DFT results

PBEsol, Reuss's bound at 300 K run on LiGaO2 in I-42d finished: Reuss bulk modulus at 300 K by PBEsol = 85.8 GPa
r2SCAN meta-GGA run on Li2SnPoO6 in Pnn2, #34 finished: calculated least direct gap = 1.62 eV
HSE06 hybrid DFT run on NaLaVO4 in P4/nmm finished: calculated least direct gap = 3.14 eV
MACE-MPA-0 (machine-learned potential) run on B11 ZrAg, at 12 gigapascals finished: volume = 18.4 Å³/atom; vs experimental value: ZrAg (P4/nmm) at ambient pressure: volume = 19.85 Å³/atom (diffraction)